First-principles data

Formula	Space group	Case	Functional	Remark	Result	experimental value
Na3InCl6	P-31c	electrons	r²SCAN+SOC	-	Seebeck coefficient α for a doping density of 1e+18/cm³ at 900 K -605 μV/K; Seebeck coefficient α for a doping density of 1e+19/cm³ at 900 K -407 μV/K; Seebeck coefficient α for a doping density of 1e+20/cm³ at 900 K -214 μV/K	-
LiU3O8	Amm2	at 600 K	r²SCAN+U	-	median v_g (heat carriers, lowest-κ direction) 1.9 km/s; median τ_ph (heat carriers, lowest-κ direction) 4.3 ps	-
Cd4SeS3	P-43m	temperature: 300, grain: 50	r2SCAN	-	LTC in the direction of easiest heat flow at room temperature from the phonon Boltzmann equation at the r2SCAN level 8.83 W/m-K; κ_L (avg., isotopically pure, 300 K, r2SCAN-BTE) 9.01 W/m-K; 4ph scattering rate Γ_4ph normalised by the total rate for heat-carrying modes at room temperature (BTE with r2SCAN force constants) 33.4 %; mean free path above which phonons carry half of the heat at room temperature (Boltzmann transport, r²SCAN) 199.0 nm; aa component of the lattice thermal conductivity tensor at room temperature (BTE with r2SCAN force constants) 8.83 W/m-K; κ_ph(300 K) parallel to b from the Peierls–Boltzmann equation at the r²SCAN level 8.83 W/m-K	-
LaOH	R-3m	-	r²SCAN+D3(BJ)	without LO-TO splitting	top zone-centre optical mode 942 cm-1	-
Cs3BiO3	P2_13	at 300 K	r²SCAN+rVV10	-	third-order anharmonic force in classically sampled thermal configurations as a percent of the harmonic force 24; four-phonon scattering as a percentage of all scattering of heat-carrying phonons 14; percentage contribution of tunneling to thermal conductivity 25	-
Mg2In3GaO8	R-3m	-1.2% biaxial strain in the (11-20) plane	r2SCAN	-	softest optical mode frequency at q = 0 (negative if unstable) 88.87 cm-1; relative permittivity ε_r (electronic contribution, averaged over directions) 3.619; zero-frequency electronic refractive index (directional average) 1.902	-
Lu5GaS9	P-1	point defect Mn_Ga, in the growth that favours it most	r²SCAN with HSE06 band edges	-	formation energy E_f of the defect with charge -1 for a Fermi level at the top of the valence band 1.91 eV	-
HfRhPtZn	I-4m2	point defect Ga_Pt, 1 in 8	r2SCAN	-	unit cell dimension a 4.100 angstrom; cell length c 7.407 angstrom; average distance from the dopant site to its 12 nearest neighbors 2.807 angstrom; relative change in volume per atom 0.145 %	-
α-NaAlO2	R-3m	-	r²SCAN shifted to the HSE06 gap	-	ordinary index n_o at 589 nm (E ⊥ c) 1.66; n_c(589 nm) 1.64	NaAlO2 (Pna21): refractive index 1.566 (at 589 nm)
KrF3	P21/c	at 0.5 GPa	r²SCAN+D3(BJ)	without LO-TO splitting	top zone-centre optical mode 584 cm-1	-
monolayer SnSe2 on HfTe2	-	-	r²SCAN+rVV10 with HSE06 band edges	this method failed a lab check: a barrier's change between two contacts, against spectra	φ_Bn 0.212 eV; φ_Bp 1.223 eV	-
Zr6FePd2	P-62m	-	r2SCAN	-	product of resistivity and electron mean free path along the least favourable axis 30.7 ×10⁻¹⁶ Ω m²	-
Fe2GaSi	Fm-3m	-	r2SCAN	the magnetic order is undecided	net magnetization 0.00 Bohr magnetons per atom	-
CoC4O4·4H2O	C2/c	-	r²SCAN+U+rVV10	-	effective mass of electrons 3.90 m_0	-
Ba2RhZn6	P-3m1	-	r2SCAN	-	plasma frequency 4.15 eV; rms electron group velocity at E_F 5.78 ×10⁵ m/s; ρλ 17.3 ×10⁻¹⁶ Ω m²; lowest free-carrier plasma energy 3.91 eV; max. plasma freq. 4.60 eV; ρ_0λ along the best axis 14.2 ×10⁻¹⁶ Ω m²	-
chalcopyrite zinc germanium arsenide	I-42d	-	DD-RSH-CAM with spin-orbit coupling	-	calculated bandgap 1.18 eV	band gap 1.15 eV
PbZnSeTe	Cc	-	PET-OMAD-S (machine-learned potential)	-	arithmetic mean of the Voigt and Reuss shear moduli 13.25 GPa; VRH-averaged elastic modulus E 35.08 GPa; Poisson's ratio (Hill) 0.324; longitudinal wave velocity of the polycrystalline aggregate 2.686 km/s; polycrystalline transverse sound velocity 1.371 km/s; Debye temperature from elastic constants 150.2 K	-
Ni4AuGa3	P4/mmm	-	OFR2	-	calculated bandgap 0.00 eV	-
double perovskite Ba2ScSbO6	-	point defect Ba_Sc	r²SCAN with HSE06 band edges	further charges may be stable	zero-phonon line energy E_ZPL for capture of an electron by the defect with charge 0 4.44 eV; structural relaxation energy after a defect of charge 0 captures an electron 1.56 eV; mean energy of the phonons coupled to electron capture by a center of charge 0 53 meV; lower bound on the HR factor for electron capture at charge 0 29.5; classical barrier height E_b for radiationless electron capture at defect charge 0 1.33 eV; emission peak energy for radiative electron capture in charge state 0 2.88 eV	-
NiRh4Si2(11-20)	R-3m	-	r2SCAN	-	work function 4.83 eV	-
ordered Mg0.5Hg0.5Se	Pmn2_1	at 300 K	r²SCAN+rVV10	-	frequency at 50% cumulative lattice thermal conductivity for 100 nm grains 64 cm-1; frequency at 90% cumulative lattice thermal conductivity for 100 nm grains 101 cm-1	-
Ti2NbMo	Cmcm	-	r2SCAN	-	main component V_zz of the EFG tensor at Ti -1.88 ×10²¹ V/m²; asymmetry parameter η of the Ti EFG tensor 0.25; size of the Ti NMR quadrupolar coupling C_Q 11.2 MHz; highest pure quadrupole resonance frequency of titanium 2.39 MHz; main component V_zz of the EFG tensor at Nb -5.20 ×10²¹ V/m²; asymmetry parameter η of the Nb EFG tensor 0.55	-
TmP5	P21/m	at 600 K	r2SCAN	-	κ_L along a 3.1 W/m-K; κ_lat (b axis) 4.3 W/m-K; κ_lat (c axis) 3.7 W/m-K	-
La2W2O9(100)	P-1	O termination above La, from the bulk band edges	HSE06	-	surface electron affinity χ 2.88 eV	-